| Crystal | Symmetry | Case | experimental value | Functional | Remark | Result |
|---|---|---|---|---|---|---|
| RhSi(110) on TmOI(001) | - | - | - | r2SCAN+rVV10 | this method failed a lab check: work of separation | W<sub>sep</sub> 0.27 J/m² |
| amorphous As<sub>29</sub>Sb<sub>22</sub>Te<sub>19</sub>Se<sub>30</sub> (at.%) | - | - | - | r2SCAN+rVV10 | a learned potential made the glass | harmonic heat capacity at 500 K 0.255 kJ/(kg K); harmonic heat capacity at 600 K 0.256 kJ/(kg K) |
| C1 Cr1 Ga1 Mo1 | P-6m2 | - | - | DFT (r2SCAN) | - | d ln μ/d ln V of the magnetic moment μ 1.49; incompressibility K 178 GPa |
| Mn1 Pd5 Sb1 | P4/mmm | - | - | DFT (r2SCAN) | - | magnetic polarization J 0.46 T; DOS spin polarization at E<sub>F</sub> 27 % |
| Cs2 O3 Pu1 | Cmc2<sub>1</sub> | - | - | r2SCAN+U | - | principal component of the electric field gradient at the cesium site 3.74 ×10²¹ V/m²; Cs quadrupolar asymmetry parameter η<sub>Q</sub> 0.45; Cs quadrupolar coupling constant C<sub>Q</sub> (absolute value) 0.310 MHz; Cs NQR frequency ν<sub>NQR</sub> (highest line) 0.065 MHz |
| As1 Bi1 Ge2 Se2 | P2<sub>1</sub>/m | 2/2 superlattice | - | HSE06+D3(BJ) | doubtful | computed VBM–CBM gap 0.43 eV |
| Si2 Y3 | R-3m | - | - | r2SCAN+rVV10 | - | ΔH<sub>f</sub> -0.45 eV atom⁻¹ |
| Li1 S4 Sc1 Zn2 | Pmn2<sub>1</sub> | - | - | hybrid DFT (HSE06) | - | computed smallest valence-to-conduction band separation at the same k-point 3.76 eV |
| Cu3 Mg3 Rh2 | Pmmm | - | - | DFT (r2SCAN) | - | absorption cross section per unit volume of a small sphere in water from 400 to 700 nm 20 μm²/μm³; absorption cross section per unit volume of a small sphere in water from 700 to 1350 nm 4.7 μm²/μm³ |
| Hf2 P2 Pd1 | P6<sub>3</sub>/mmc | - | - | DFT (r2SCAN) | - | shear modulus μ 61.1 GPa; modulus of elasticity 163 GPa; Poisson's ratio 0.34; volumetric mass density 10.3 g/cm3; incompressibility K 164 GPa; universal elastic anisotropy index 0.66 |
| Ba1 O8 Pd1 S2 | C2/m | holes | - | r2SCAN+SOC | The undoped crystal's own electrons and holes change the coefficient by 10 μV/K or more up to 10¹⁸ per cm³ at 900 K, and the second set's often at heavier doping and lower temperature too. Those values hang on the gap, and on giving electrons and holes the same relaxation time. r2SCAN usually makes a gap too narrow. HSE06 gives these bands a gap of 3.32 eV; The holes are so heavy that they may hop rather than move in bands, which the calculation assumes | (S²σ/τ)_max at T = 300 K 11 ×10¹⁰ W/(m K² s); (S²σ/τ)_max at T = 600 K 12 ×10¹⁰ W/(m K² s); (S²σ/τ)_max at T = 900 K 11 ×10¹⁰ W/(m K² s) |
| Gd1 K1 O6 Ra1 W1 | F-43m | - | - | DFT (r2SCAN) | - | average gadolinium spin moment with its induced spin polarisation included 7 μ_B |
| Ce1 Na2 S4 Sr1 | P2/m | - | - | DFT (r2SCAN) | - | effective mass of electrons 27.00 m0 |
| Cs3Ag3Bi2 | C2/m | (100) surface | - | DFT (r2SCAN) | - | specific surface energy 0.15 J/m² |
| Ga6 La2 Ni1 (111) | Fm-3m | 15.3 Å thick film | - | hybrid DFT (HSE06) | doubtful: it includes the strain energy of another functional's geometry | specific surface energy 1.18 J/m² |
| Cr1 Ga1 Se3 | P2<sub>1</sub>/m | isolated sheet, 1-layer | - | r2SCAN+rVV10 | - | energy of cleavage 0.25 J/m² |
| Mg2Ge | P-62m | - | Mg2Ge (Fm-3m): Debye temperature 492 K (from elastic constants measured by sound velocities at 80-300 K) | DFT (r2SCAN) | metallic, and in good metals electrons carry most of the heat | Wiedemann–Franz estimate of κ<sub>e</sub> at T = 300 K 16 W/mK; bulk modulus divided by modulus of rigidity 1.65; longitudinal sound velocity 5.60 km s⁻¹; shear wave velocity 3.24 km s⁻¹; Debye sound velocity v<sub>D</sub> 3.59 km s⁻¹; Debye temperature T<sub>D</sub> 395 K; minimum lattice contribution to the thermal conductivity 0.92 W/mK |
| monolayer MoSSe (Se side down) on Fe(110) | - | - | - | r2SCAN+rVV10 | - | unrelaxed W<sub>sep</sub> 1.392 J/m²; interlayer distance 2.309 angstrom; contact work function 5.057 eV; vacuum level with the sheet relative to that without it 0.157 eV |
| B2 C1 Er1 Ni2 | I4/mmm | - | - | DFT (r2SCAN) | - | B quadrupolar coupling constant C<sub>Q</sub> (absolute value) 1.27 MHz; B NQR frequency ν<sub>NQR</sub> (highest line) 0.637 MHz; principal component of the electric field gradient at the carbon site -1.73 ×10²¹ V/m²; C quadrupolar asymmetry parameter η<sub>Q</sub> 0.00 |
| Li4 Se8 Th1 U3 | R-3m | - | - | DFT (r2SCAN) | - | ΔH<sub>f</sub> -1.60 eV atom⁻¹ |
| CaO | P63/mmc | - | - | DFT (r2SCAN) | - | energy separation between the two highest valence bands 0.00 eV |
| Al4 Co2 Ni1 Pd1 | R-3m | - | - | r2SCAN+SOC | - | magnetization due to electron spin 0.30 T |
| Rb3KBr4 | Pm-3m | - | - | r2SCAN+rVV10 | - | computed VBM–CBM gap 4.88 eV |
| Y6IrS5 | C2/m | - | - | DFT (r2SCAN) | - | total DOS at the Fermi energy calculated with SOC 0.61 per eV per atom; cohesive energy with SOC 5.84 eV atom⁻¹ |